formula  space group  system  experiment  method  remark  result
Ti2V2Mn  I4/mmm  (110) surface, 8.5 Å film  -  WC  -  density of states within about 0.2 eV of the Fermi energy 1.532 states/eV per atom
Y2RuAuC  P4/mmm  -  -  DFT-r2SCAN  -  V_zz(C) -3.67 ×10²¹ V/m²; quadrupole asymmetry parameter for carbon 0.00
TlInSe2O6F2  Pm  -  -  DFT-r2SCAN  -  formation energy -1.31 eV atom⁻¹
Rb3CmV2O8  P-3m1  -  -  DFT-r2SCAN  -  shortest V–O bond length 1.65 Å; closest curium–oxygen separation 2.33 Å; shortest Rb–O bond length 2.72 Å
tantalum nitride (11-20) [P-6m2] with a HfSiS(001) [P4/nmm] overlayer  -  -  -  r2SCAN+rVV10  -  W_sep 1.70 J m⁻²; smallest cross-interface atomic separation 2.51 Å; work function of HfSiS minus that of TaN 0.07 eV
YSi  P21/m  (001) surface, ending in Y over Si  -  DFT-r2SCAN  -  directionally averaged tensile surface stress 0.9 N/m
silver hydride  P63/mmc  -  -  WC  -  volume 9.9 Å³ per atom
aluminium hydroxide  P212121  absolute temperature 300 K  -  DFT-r2SCAN  -  κ_L along a in a single 100 nm grain 9.0 W m⁻¹ K⁻¹; single-grain lattice thermal conductivity κ_l (b axis, 100 nm grain) 9.2 W m⁻¹ K⁻¹; lattice contribution to the thermal conductivity along c within one grain of size 100 nm 10 W m⁻¹ K⁻¹
K2Cu2TiS4  P42/mcm  -  band gap 2.04 eV (optical absorption)  DFT-HSE06  -  calculated minimum vertical gap between the valence and conduction bands 2.84 eV; calculated fundamental gap including spin–orbit effects 2.62 eV
scheelite-type lutetium orthovanadate  -  K_{Lu}, 1 in every 8 substituted  -  r2SCAN+D3(BJ)-ATM  -  total spin magnetic moment of the cell 1.999 Bohr magnetons; largest local magnetic moment (spin contribution) 0.135 Bohr magnetons
Cr2Ni3Rh3  Pmmm  -  -  DFT-r2SCAN  -  Re ε_r at 633 nm wavelength -3.1; imaginary part of the dielectric constant at a wavelength of 633 nm 46
BaCeCuSe2S  Cmcm  -  -  r2SCAN+rVV10  -  formation energy -1.89 eV atom⁻¹
La2Pt4Ga3Bi  P-4m2  -  -  DFT-r2SCAN  -  La 5d projected DOS at the Fermi level (states/eV per La atom) 0.69; La 4f projected DOS at the Fermi level (states/eV per La atom) 0.076; Pt 5d projected DOS at the Fermi level (states/eV per Pt atom) 0.30; Ga 4s projected DOS at the Fermi level (states/eV per Ga atom) 0.079; Ga 4p projected DOS at the Fermi level (states/eV per Ga atom) 0.44; Bi 6s projected DOS at the Fermi level (states/eV per Bi atom) 0.046
In2O3-ZrO2-Ga2O3 glass (molar ratio 72.3:21.4:6.2)  -  -  -  r2SCAN with HSE06's shift  a learned potential made the glass  index of refraction at 633 nm 2.112
CdGeP0.75As1.25  I-42d  random solid solution  -  r2SCAN+rVV10  -  volume 23.9 Å³ per atom
Ba3Ga2Ge4O14  P321  holes  -  HSE06+SOC  The holes are so heavy that they may hop rather than move in bands, which the calculation assumes  thermopower at 900 K for a doping level of 1e+18 cm⁻³ 831 μV K⁻¹; thermopower at 900 K for a doping level of 1e+19 cm⁻³ 632 μV K⁻¹; thermopower at 900 K for a doping level of 1e+20 cm⁻³ 434 μV K⁻¹; thermopower at 900 K for a doping level of 1e+21 cm⁻³ 234 μV K⁻¹
LiSrC3O3N3  C2/c  absolute temperature 300 K  -  DFT-r2SCAN  -  κ_L along a in a single 100 nm grain 2.1 W m⁻¹ K⁻¹; single-grain lattice thermal conductivity κ_l (b axis, 100 nm grain) 1.8 W m⁻¹ K⁻¹; lattice contribution to the thermal conductivity along c within one grain of size 100 nm 1.3 W m⁻¹ K⁻¹
NdScSb  I4/mmm  -  -  r2SCAN+rVV10  -  total moment (4f moments not included) 0.00 μB per formula unit
BaTa2O3(AsO4)2  R-3m  positive charge carriers (holes)  -  HSE06+SOC  -  thermopower at 900 K for a doping level of 1e+18 cm⁻³ 833 μV K⁻¹; thermopower at 900 K for a doping level of 1e+19 cm⁻³ 635 μV K⁻¹; thermopower at 900 K for a doping level of 1e+20 cm⁻³ 436 μV K⁻¹; thermopower at 900 K for a doping level of 1e+21 cm⁻³ 239 μV K⁻¹
Li2Na2SeTe  P4mm  -  -  DFT-PBEsol  -  volume 23.4 Å³ per atom
RbMgScSe3  P21/m  -  -  DFT-HSE06  -  calculated minimum vertical gap between the valence and conduction bands 2.76 eV; calculated fundamental gap including spin–orbit effects 2.70 eV
silicon(111)–Mg2Er interface  -  -  -  r2SCAN with HSE06 band edges  this method failed its lab check; 4f levels left out  Schottky barrier Φ_n 0.23 eV; Schottky barrier Φ_p 0.89 eV
TaMnS4  P2/m  -  -  rVV10  -  magnetic moment per atom 0.36 μB per atom
alpha-NaCuPO4  -  absolute temperature 300 K  -  DFT-r2SCAN  -  third-order force as a percentage of the second-order force for classical thermal displacements 15; percent 4-phonon contribution to τ⁻¹ of heat-carrying phonons 14; percentage of lattice thermal conductivity from wave-like tunnelling 28
Ag2BeSiTe4  I-4  electrons  -  r2SCAN+SOC  -  thermopower at 900 K for a doping level of 1e+18 cm⁻³ -600 μV K⁻¹; thermopower at 900 K for a doping level of 1e+19 cm⁻³ -410 μV K⁻¹; thermopower at 900 K for a doping level of 1e+20 cm⁻³ -227 μV K⁻¹; thermopower at 900 K for a doping level of 1e+21 cm⁻³ -97 μV K⁻¹
Ca3VPd12  P4/mmm  -  -  DFT-r2SCAN  -  closest Pd–Pd contact distance 2.70 Å; shortest V–Pd bond length 2.70 Å; shortest Ca–Pd bond length 2.85 Å
KGa3(112) [I-4m2] with a silicon carbide (100) [F-43m] overlayer  -  -  -  r2SCAN+rVV10  -  smallest cross-interface atomic separation 1.91 Å
Ba4Co3NbO12  P1  -  -  r2SCAN+U  -  root-mean-square displacement of Ba along one axis at 0 K 0.035 Å; root-mean-square displacement of Co along one axis at 0 K 0.034 Å; root-mean-square displacement of Nb along one axis at 0 K 0.031 Å; root-mean-square displacement of O along one axis at 0 K 0.056 Å
KZnGa3P4  P3m1  -  -  DFT-r2SCAN  -  magnetic moment per atom 0.00 μB per atom
Rh2IrSe6  C2/m  -  -  DFT-r2SCAN  -  Rh 4d projected DOS at the Fermi level (states/eV per Rh atom) 0.22; Ir 5d projected DOS at the Fermi level (states/eV per Ir atom) 0.23; Se 4p projected DOS at the Fermi level (states/eV per Se atom) 0.16
ruthenium(0001) deposited on rock salt-structured tantalum nitride (110)  -  -  -  r2SCAN+rVV10  -  equilibrium interface separation d_eq 2.04 Å
LiHf2N3  Cmcm  -  -  DFT-r2SCAN  -  electronic band gap at the r2SCAN level without SOC 0.94 eV